Calculated properties

tetragonal Ru2MgLa2Sr4O12 (P4/nmm) | r²SCAN | computed E_gap 0.00 eV
Bi1.267Sb0.733Te3 (R-3m), random alloy | HSE | computed bowing parameter b of the energy gap 0.14 eV
ML PbI2 supported on Sb(0001) | r2SCAN+rVV10 | unrelaxed work of adhesion 0.174 J m-2 | vertical distance between the monolayer and the surface 3.625 angstrom | contact work function 4.351 eV | E_vac(with sheet) − E_vac(without sheet) -0.122 eV
tavorite vanadium fluorophosphate | HSE | ε_inf 3.79 | n 1.95 | birefringence magnitude 0.342 | below-bandgap Fresnel reflectance 0.103 | optical polarizability 9.32 Å³ per formula unit
tetragonal IrRuTi2 (P4/mmm) | r²SCAN | principal EFG component Vzz at the Ti site 0.17 ×10²¹ V/m² | asymmetry parameter η of the Ti EFG tensor 0.00 | absolute value of the nuclear quadrupole coupling constant of titanium 1.03 MHz | frequency of the uppermost Ti NQR line 0.221 MHz | principal EFG component Vzz at the Ru site 0.52 ×10²¹ V/m² | asymmetry parameter η of the Ru EFG tensor 0.00
rhombohedral HfMgN2 (R-3m) | GGA-PBEsol | mean atomic volume 11.0 Å³ per atom
Ge(SO4)2 (C2/c), electrons | r2SCAN with spin–orbit coupling | peak thermoelectric power factor per relaxation time at 300 K 5.2 ×10¹⁰ W/(m K² s) | peak thermoelectric power factor per relaxation time at 600 K 16 ×10¹⁰ W/(m K² s) | peak thermoelectric power factor per relaxation time at 900 K 27 ×10¹⁰ W/(m K² s)
tetragonal Tl4As (P4/nbm) | r2SCAN+rVV10 | imaginary part of the interband dielectric function at 0.5 eV 67 | imaginary part of the interband dielectric function at 0.75 eV 46 | imaginary part of the interband dielectric function at 1 eV 34 | imaginary part of the interband dielectric function at 1.25 eV 33 | imaginary part of the interband dielectric function at 1.5 eV 27 | imaginary part of the interband dielectric function at 2 eV 25
rhombohedral ULa3Cs3S8 (R-3m) | r2SCAN+rVV10 | μ_U 1.89 Bohr magnetons
rhombohedral BiCu6Pd12 (R-3) | r²SCAN | partial DOS of Pd 4d states at EF per eV and Pd atom 0.69 | partial DOS of Cu 3d states at EF per eV and Cu atom 0.20 | partial DOS of Bi 6s states at EF per eV and Bi atom 0.17 | partial DOS of Bi 6p states at EF per eV and Bi atom 0.41
tetragonal InGaP2(100) [zincblende (110)]/orthorhombic YScO3(001) | r2SCAN+rVV10 with HSE06 band edges | ΔEv (InGaP2 relative to YScO3) 2.38 eV | ΔEc (InGaP2 relative to YScO3) -2.14 eV
tetragonal RhMnO4 (I41md) | r2SCAN+U | imaginary part of the interband dielectric function at 3 eV 6.4 | imaginary part of the interband dielectric function at 5 eV 9.4
P-43m Cu3VSe4(110) on Ia-3 Dy2O3(110) | r2SCAN+rVV10 | interface separation energy 1.06 J m-2 | minimum atom–atom distance between film and substrate 1.85 angstrom | interfacial dipole 1.50 eV
MoIr5Ga4 (P4/mmm) | r²SCAN | imaginary part of the interband dielectric function at 0.5 eV 79 | imaginary part of the interband dielectric function at 0.75 eV 46 | imaginary part of the interband dielectric function at 1 eV 33 | imaginary part of the interband dielectric function at 1.25 eV 28 | imaginary part of the interband dielectric function at 1.5 eV 23 | imaginary part of the interband dielectric function at 2 eV 18
tetragonal Ba4GeP (P4/mmm) | r²SCAN | mean atomic volume 40.4 Å³ per atom
rhombohedral TiBi2CaO6 (R3) | r²SCAN (remark: signs depend on the cell's orientation) | electronic term of the EO tensor element r33 -1.54 pm/V | electronic term of the EO tensor element r13 -0.72 pm/V | electronic term of the EO tensor element r51 -0.81 pm/V | electronic term of the EO tensor element r41 0.00 pm/V | electronic term of the EO tensor element r11 -0.39 pm/V | electronic term of the EO tensor element r22 0.49 pm/V
Hf2Rh3In (P-3m1) | r²SCAN | imaginary part of the interband dielectric function at 0.5 eV 61 | imaginary part of the interband dielectric function at 0.75 eV 31 | imaginary part of the interband dielectric function at 1 eV 21 | imaginary part of the interband dielectric function at 1.25 eV 13 | imaginary part of the interband dielectric function at 1.5 eV 14 | imaginary part of the interband dielectric function at 2 eV 10
tetragonal CoLaSiP (P4/nmm) | HSE (remark: doubtful: the cells may be in different spin or electronic states, so their differences needn't come from the stated change) | electronic density of states near the Fermi level (within about 0.4 eV) 0.327 states/eV per atom | spin polarization near the Fermi level 20.61 % | max. atomic spin moment ms 0.856 Bohr magnetons
ML Bi2Se3 supported on NiTe2 | r2SCAN+rVV10 with HSE06 band edges (remark: this method failed a lab check: a barrier's change between two contacts, against spectra) | φBp 1.54 eV
Sr3AlSb3 (Cmce) | r2SCAN+rVV10 | √⟨u²⟩ per Cartesian component for Sr at 298 K 0.116 angstrom | √⟨u²⟩ per Cartesian component for Al at 298 K 0.103 angstrom | √⟨u²⟩ per Cartesian component for Sb at 298 K 0.107 angstrom
tetragonal CdPt5Sb (P4/mmm) | r²SCAN | L* (CIELAB colour) 86 | a* -1 | CIELAB b* 3 | chroma in the CIE L*a*b* colour space 3
monoclinic RhAg3Br2F6 (C2/m) | r²SCAN | μ_Rh 0.48 Bohr magnetons | μ_Br 0.11 Bohr magnetons
orthorhombic TlHCO2 (thallium formate) (Pnna), substitutional N impurity at the O site (N_O), in equilibrium with the phases into which the crystal would decompose | r2SCAN with HSE06 band edges | formation energy with the Fermi level at midgap 2.44 eV
monoclinic Zr2InTe4 (P2/m) | r2SCAN+rVV10 | elastic shear modulus 19 GPa | Young's modulus of elasticity 46 GPa
Sr2Ti2As2OF2 (I4/mmm) | r²SCAN | D_calc 4.93 g/cc | E_hull (compound itself excluded from the hull) -31 meV/atom | cohesive energy Ec 5.23 eV/atom
L12 FeNi3 (Pm-3m) | r²SCAN | maximum local moment m_max 3.19 Bohr magnetons | μ0M 1.43 T | spin polarization ratio at the Fermi energy (absolute value) 58 % | energy advantage of parallel spin alignment over the best alternative arrangement 101 meV per magnetic atom; vs lab value: ordered moment = 2.97 μB (for Fe, neutron diffraction), saturation magnetisation = 1.265 T (300 K)
tetragonal Zn2Pt2Sr (I4/mmm) | r²SCAN | ρ × λ (worst axis) 16.3 ×10⁻¹⁶ Ω m²
triclinic AgPdLa3 (P-1) | r²SCAN | elastic constant C45 -0.6 GPa | elastic constant C46 0.0 GPa | elastic constant C56 2.7 GPa
Sr5As2P6 (C2/m) | HSE | computed E_gap 1.70 eV
MoSe2 on BiBrTe | r2SCAN+rVV10 with HSE06 band edges (remark: this method failed a lab check: barrier for holes) | ΔEv (BiBrTe relative to MoSe2) -0.295 eV
tetragonal Ag5Pt (P4/mmm), neutral vacancy on the Pt sublattice (V_Pt), 24-atom cell, Pt-rich | r2SCAN+D3(BJ)-ATM | defect formation enthalpy ΔHf 0.93 eV
tetragonal Sn4AuNi (P4/mmm) | LDA (VWN) | electronic density of states near the Fermi level (within about 0.4 eV) 0.474 states/eV per atom